| Crystal | Symmetry | System | experimental value | Method | Volume [Å³ per atom] |
|---|---|---|---|---|---|
| cubic cesium carbide CsC10 | Im-3, No. 204 | - | volume 12.42 Å³/atom (diffraction) | r2SCAN meta-GGA | 12.6 |
| orthorhombic intermetallic TiNb6Ga | Amm2, No. 38 | - | - | MACE-MPA-0 (machine-learned potential) | 17.6 |
| tetragonal intermetallic FeCoNi2 | I4/mmm, No. 139 | - | - | r2SCAN meta-GGA | 10.8 |
| B2 MnNi | Pm-3m, No. 221 | -1.6% uniaxial strain along [110] | unstrained MnNi (Pm-3m): volume 13.23 Å³/atom (diffraction) | HSE06 hybrid DFT | 12.9 |
| rhombohedral HgInPSe | R3m, No. 160 | - | - | r2SCAN+rVV10 | 27.0 |
| rhombohedral F32OPb8Y6 | R-3, No. 148 | - | volume 14.33 Å³/atom (diffraction) | r2SCAN meta-GGA | 14.6 |
| Mg2GeO4 | Imma | - | Mg2GeO4 (Fd-3m): volume 10.01 Å³/atom (diffraction) | GAM | 10.6 |
| baddeleyite-type NNbO | P2_1/c, No. 14 | +1.5% biaxial strain in the (010) plane | unstrained NNbO (P21/c): volume 10.65 Å³/atom (diffraction) | OFR2 | 10.8 |